Calculated properties

Ru5PdGa6 (space group Immm) was studied in DFT (r2SCAN), where its volume per atom equals 13.6 Å3/atom.

intermetallic SrIn₂ (space group Imma) was studied in DFT (r2SCAN), where its reflectivity at 450 nm equals 63 %, its reflectivity at 550 nm equals 63 %, its reflectivity at 633 nm equals 59 % and its reflectivity at 650 nm equals 59 %.

Within r2SCAN with HSE06 band edges, an Ag vacancy defect in beta-AgBiSe₂ (optimal growth conditions for forming the defect) is found to have a formation energy (E_F = E_g/2) of -0.15 eV.

Within PET-OMAD-S+D3(BJ) (machine-learned potential), Rb₃NbSe₃Te (space group Cc) is found to have a volume per atom of 33.7 Å3/atom.

Hole transport in KC₃O₅N₄H (space group P1̄) was studied in HSE06+SOC (remark: The holes are so heavy that they may hop rather than move in bands, which the calculation assumes), where its thermopower S with 1e+18 carriers/cm³ at room temperature equals 777 μV/K, its thermopower S with 1e+19 carriers/cm³ at room temperature equals 579 μV/K, its thermopower S with 1e+20 carriers/cm³ at room temperature equals 380 μV/K and its thermopower S with 1e+21 carriers/cm³ at room temperature equals 178 μV/K.

A-type Sm₂O₃ was studied in DFT (r2SCAN) (remark: without LO-TO splitting), where its maximum zone-center phonon frequency (no LO-TO splitting) equals 482 cm⁻¹. Experimentally, Sm2O3 (Ia-3) has a highest zone-centre phonon of 554 cm⁻¹ (powder, Raman).

USnBr6 (space group P-1) was studied in r2SCAN+rVV10, where its U-projected spin moment magnitude from a calculation with spin-orbit coupling equals 1.84 Bohr magnetons.

Within DFT (r2SCAN), β-SnF₂ is found to have a mean Bader charge on tin atoms of 1.61 e and a mean Bader charge on fluorine atoms of -0.80 e.

Within DFT (r2SCAN), intermetallic CaYCo (space group Cmcm) is found to have a volume per atom of 28.4 Å3/atom.

Within r2SCAN+rVV10 and r2SCAN, C₆H₆CaCl₂N₂O (space group Pc) is found to have a wavenumber of the most intense infrared band of 3509 cm⁻¹, an infrared intensity I_IR of the strongest IR-active phonon of 847 km/mol, an IR intensity summed over all modes of 5034 km/mol and a max. polar LO freq. of 3519 cm⁻¹.

Within DFT (r2SCAN), Sb substituting for Si in Cu2MnSiSe4 (space group I-42m) (1 in 4) is found to have a cell spin magnetic moment of 19.04 Bohr magnetons and a largest atomic spin magnetic moment of 4.411 Bohr magnetons.

Nb at the W position in orthorhombic Y₂W₃O₁₂ (8d: 0.14, 0.11, 0.38) was studied in DD-RSH-CAM (remark: further charges may be stable), where its (2+/+) CTL above the VBM equals 2.88 eV, its (2+/+) CTL below the CBM equals 6.06 eV, its (+/-) CTL above the VBM equals 3.41 eV and its (+/-) CTL below the CBM equals 5.54 eV.

Within PET-OMat-S (machine-learned potential), intermetallic Rh₃Ru (space group Pm3̄m) is found to have an E_form of 0.04 eV atom⁻¹.

Sr2YZn4Si4 (space group Immm) was studied in DFT (r2SCAN), where its CIELAB lightness L* equals 72, its redness (a*) equals 0.00, its b* equals -4 and its CIE 1976 a,b chroma equals 4.

HfPdPtIn (space group F-43m) was studied in DFT (r2SCAN) (remark: metallic, and in good metals electrons carry most of the heat), where its Pugh ratio (K/G) equals 4.76, its longitudinal wave speed c_L equals 3.99 km/s, its transverse acoustic velocity equals 1.61 km/s, its v_m equals 1.83 km/s, its characteristic Debye temperature Θ equals 209 K and its minimum lattice thermal conductivity equals 0.59 W/(m·K).

Within hybrid DFT (HSE06), Na2Ag2HgCl6 (space group C2/m) is found to have a calculated direct band gap of 3.09 eV, a calculated band gap including spin-orbit coupling of 2.91 eV and a calculated smallest direct gap including spin–orbit coupling (SOC) of 3.06 eV.

Cs₃AsTe₃ (space group P2₁3) was studied in r2SCAN+rVV10, where its net magnetic moment μ equals 0.00 Bohr magnetons per atom.

CaCl₂·2H₂O (space group Pbcn) was studied in r2SCAN+rVV10 and r2SCAN, where its electron Fröhlich coupling constant equals 3.09, its electron polaron binding energy equals 133 meV, its effective mass of the electron polaron equals 0.88 m₀ and its mean energy of the longitudinal polar phonons equals 41 meV.

Ra₄Bi₂O₉ (radium bismuth oxide) (space group P1̄) was studied in DFT (r2SCAN), where its net magnetic moment μ equals 0.00 Bohr magnetons per atom.

Within hybrid DFT (HSE06), Ti5TaAu2 (space group P-4m2) is found to have a density of states N(E) averaged over approximately E_F ± 0.2 eV of 0.479 states/eV per atom.

Within DFT (r2SCAN), VGeSb (space group P4/nmm) is found to have a CIELAB lightness L* of 78, a redness (a*) of 0.00, a b* of -2 and a CIE 1976 a,b chroma of 2.

wurtzite-derived BeSiN₂ was studied in DFT (r2SCAN), where its RMS atomic displacement (N, a axis, 298 K) equals 0.054 Å, its b-axis RMS displacement of N at 298 K equals 0.053 Å and its root-mean-square displacement of nitrogen along the c axis at 298 K equals 0.053 Å.

HfPo (space group P6₃/mmc) was studied in DFT (r2SCAN), where its Hf 5d PDOS at E_F (states/eV/Hf atom) equals 0.47 and its Po 6p PDOS at E_F (states/eV/Po atom) equals 0.029.

intermetallic TaFeRhGa (space group F4̄3m) was studied in DFT (r2SCAN), where its optical dielectric constant (real part, 633 nm) equals 12 and its Im(ε) at 633 nm equals 19.